| composition | conventional cell volume, measured |
|---|---|
| Cs2TeCl6 (K2PtCl6 type (J1_1), Fm-3m, 36 atoms per cell) | 1148 Å³, or 31.88 Å³ per atom |
| K3Ta3(BO6)2 (P-62m, 20 atoms per cell, 295 K) | 260.4 Å³, or 13.02 Å³ per atom |